Calculated properties

rocksalt potassium fluoride was studied in PW91, where its computed E_g^dir equals 6.053 eV. In the lab, KF (Fm-3m) shows a band gap of 10.7 eV (rocksalt).

Within HSE06@PBE, GeSiC2 (space group P-4m2, tetragonal) (+0.5% [001] uniaxial strain) is found to have a computed E_g^dir of 2.670 eV.

Within GW (G₀W₀@PBE), zincblende boron nitride (uniaxial [110] strain of +3%, laterally clamped) is found to have a computed E_g^dir of 10.44 eV. As measured, BN (hexagonal (layered), P63/mmc) has a smallest direct gap of 6.42 eV (film, 300 K, photocurrent excitation spectroscopy).

2H-copper gallium oxide (space group P63/mmc, hexagonal) was studied in LDA, where its computed E_g^dir equals 1.750 eV. As measured, CuGaO2 (Pna21) has an optical gap of 1.47 eV (at an unstated temperature, by diffuse reflectance, on a powder).